Simulation summary

[a Pourbaix diagram (r2SCAN, with tabulated energies of ions and oxides)] cubic CoSe2 (Pa-3): max. dissolved or volatilized atom fraction (O and H not counted, pH 0, E = −0.2 to 0.2 V) = 100 %, Pilling–Bedworth ratio for the O-containing solids formed at the material's least stable point from −0.2 to 0.2 V at pH 0 = 0.00, highest energy above the Pourbaix hull at pH 0 for potentials from −0.2 to 0.2 V = 0.23 eV atom⁻¹